Calculated properties

## B2 ruthenium aluminide, ε_biax = +2.4% in the (001) plane
r2SCAN results
remark: without LO-TO splitting
top zone-centre optical mode: 308 cm⁻¹

## ScC₂N₃Te in Pmma
r2SCAN+rVV10 results
remark: without LO-TO splitting
top zone-centre optical mode: 2323 cm⁻¹

## Ca₃BN₃ in P4/mmm, ε_biax = -3.6% in the (001) plane
SevenNet-l3i5 (machine-learned potential) results
remark: without LO-TO splitting
top zone-centre optical mode: 1737 cm⁻¹

## NbAl2Ir in P4/mmm
PBEsol results
remark: without LO-TO splitting
top zone-centre optical mode: 370 cm⁻¹

## ScGaAl2N4 in P-42m, +1.2% biaxial strain in the (001) plane
MACE-MPA-0 (machine-learned potential) results
remark: without LO-TO splitting
top zone-centre optical mode: 684 cm⁻¹

## TiMo₂ in I4/mmm, in the WMo₂ lattice
r2SCAN results
remark: without LO-TO splitting
top zone-centre optical mode: 273 cm⁻¹

## NaHF2 in R-3m
LDA results
remark: without LO-TO splitting
top zone-centre optical mode: 1822 cm⁻¹
experimental value: highest zone-centre phonon = 1500 cm⁻¹ (A2u, HF2 asymmetric stretch, broad band, vibrational and neutron spectroscopy)

## wurtzite ZnO in P63mc, +0.75% uniaxial strain along [0001]
Tersoff (force field) results
remark: without LO-TO splitting
top zone-centre optical mode: 661 cm⁻¹
experimental value: ZnO (P63mc): highest zone-centre phonon = 552 cm⁻¹ (the silent B1 mode, at 10 K, by inelastic neutron scattering, on a single crystal)

## Cu3VSe4 in P-43m
PBEsol results
remark: without LO-TO splitting
top zone-centre optical mode: 346 cm⁻¹
experimental value: Cu3VSe4 (P-43m): highest zone-centre phonon = 343.3 cm⁻¹ (nanostructure, Raman)

## WCo₂Ag in P4/mmm
PBEsol results
remark: without LO-TO splitting
top zone-centre optical mode: 270 cm⁻¹

## AlB2-type ZrB2 in P6/mmm
LDA results
remark: without LO-TO splitting
top zone-centre optical mode: 798 cm⁻¹

## TaMoN in R3m
r2SCAN results
remark: without LO-TO splitting
top zone-centre optical mode: 622 cm⁻¹